First-principles data

According to HSE06, Au1 Cd1 K1 S2 in #13 (+0.5% uniaxial strain along [100]) has a theoretical lowest direct bandgap of 3.467 eV, a hole conductivity effective mass (directional harmonic mean) of 0.918 m0, a strain-induced change in total energy of 0.027 meV atom⁻¹ and a uniaxial stress σ (positive in tension) of 0.109 GPa.
At the PBEsol level, LaTlSSe in R3m shows a theoretical lowest direct bandgap of 2.188 eV.
At the TASK level, ReSTe in P-1 shows a theoretical lowest direct bandgap of 1.086 eV.
According to HSE06+D3(BJ), C12H14Ru in #19 (at 4.5 GPa) (remark: doubtful: the cell isn't fully relaxed) has a theoretical lowest direct bandgap of 4.084 eV.
Experiment gives unstrained LiO (P63/mmc) an optical gap of 3.0 eV (powder, 295 K, UV/Vis diffuse reflectance). According to mBJ, hexagonal dilithium peroxide in #194 (+0.8% biaxial strain in the (0001) plane) has a theoretical lowest direct bandgap of 4.827 eV.
At the GW (G₀W₀@HSE06) level, AlSiTe3 in C2/m (+1.5% biaxial strain in the (001) plane, other dimensions held) shows a theoretical lowest direct bandgap of 2.051 eV.
At the r2SCAN level, hexagonal lithium iodate (+2% uniaxial strain along [0001]) shows a theoretical lowest direct bandgap of 3.945 eV.
At the r2SCAN0 level, Hf2 S2 Se8 Sn3 in #156 shows a theoretical lowest direct bandgap of 2.607 eV.
In the lab, unstrained BeTe (F-43m) shows a smallest direct gap of 4.1 eV (298 K). At the HSE06 level, B3 beryllium telluride (+4.5% shear strain between [110] and [001]) shows a theoretical lowest direct bandgap of 3.948 eV.
When GeBiSbTe4 (trigonal, R-3m) is measured, the band gap is 0.2 eV. At the HSE06 level, GeBiSbTe4 in Cm shows a theoretical lowest direct bandgap of 0.549 eV.
According to r2SCAN+D3(BJ), carbon bisulfide in #136 has a theoretical lowest direct bandgap of 3.167 eV.
According to revTPSS, lithium zinc phosphide in #186 has a theoretical lowest direct bandgap of 1.295 eV.